LiOsCl6 (R-3m) (at 1 GPa) was studied in PBEsol, where its atomic volume equals 26 Å³/atom.
Within MACE-MPA-0 (machine-learned potential), K2LiBi (Cmcm) is found to have an atomic volume of 38 Å³/atom.
Within r2SCAN, Ti5Si2C3 MAX phase is found to have an atomic volume of 12 Å³/atom.
Ag2VF7 (C2/c) was studied in r2SCAN, where its atomic volume equals 14 Å³/atom.
Within r2SCAN+rVV10, N2S3O (Cc) is found to have an atomic volume of 18 Å³/atom.
Within r2SCAN+rVV10, KNiPS4 (P42/mnm) is found to have an atomic volume of 26 Å³/atom.
Within r2SCAN+rVV10, Ag2CdGeTe2Se2 (Fmm2) is found to have an atomic volume of 29 Å³/atom.
Within rVV10, LiSe8 (C2/m) is found to have an atomic volume of 26 Å³/atom.
BaZn2(PO4)2 (R-3) was studied in r2SCAN, where its atomic volume equals 12 Å³/atom. As measured, BaZn2(PO4)2 (P21/c) has a volume of 14.78 Å³/atom (diffraction).
Within r2SCAN, Ba2NiPt6P (R-3m) is found to have an atomic volume of 21 Å³/atom.
Within r2SCAN+U, GeVO4 (Cmmm) is found to have an atomic volume of 10 Å³/atom.
h-BN-type ZnO was studied in r2SCAN, where its atomic volume equals 11 Å³/atom. In the lab, ZnO (P63mc) shows a volume of 11.90 Å³/atom (293 K, diffraction).
LaIrAs (I41md) was studied in PBEsol, where its atomic volume equals 22 Å³/atom.
Au2AgZn (P4/mmm) (at 12 GPa) was studied in MS-B86bl, where its atomic volume equals 15 Å³/atom.
Within r2SCAN, Ba2Mg12Sn7 (P-3) is found to have an atomic volume of 26 Å³/atom.
Within r2SCAN, Ba3CaRuO6 (R-3c) is found to have an atomic volume of 16 Å³/atom.
Lu7BiMo4O24 (P1) was studied in r2SCAN+U, where its atomic volume equals 12 Å³/atom.
YZnAl3 (I4mm) was studied in r2SCAN, where its atomic volume equals 19 Å³/atom.
Within r2SCAN, RhPd2AgIn4 (R-3m) is found to have an atomic volume of 18 Å³/atom.
Tl3TaO4 (Imm2) was studied in r2SCANh, where its atomic volume equals 21 Å³/atom.
Within PBEsol, Mg2Cd5Te7 (R3m) (+2.25% biaxial strain in the (0001) plane) is found to have an atomic volume of 35 Å³/atom.
Within PET-OMat-S+D3(BJ) (machine-learned potential), 1T-HfS2 (P-3m1) (-4.5% uniaxial strain along [11-20]) is found to have an atomic volume of 21 Å³/atom.
Within r2SCAN+rVV10, Li3LuBr6 (C2) is found to have an atomic volume of 25 Å³/atom.
ordered Hf0.25Zr0.75Nb2 (R3m) was studied in r2SCAN, where its atomic volume equals 20 Å³/atom.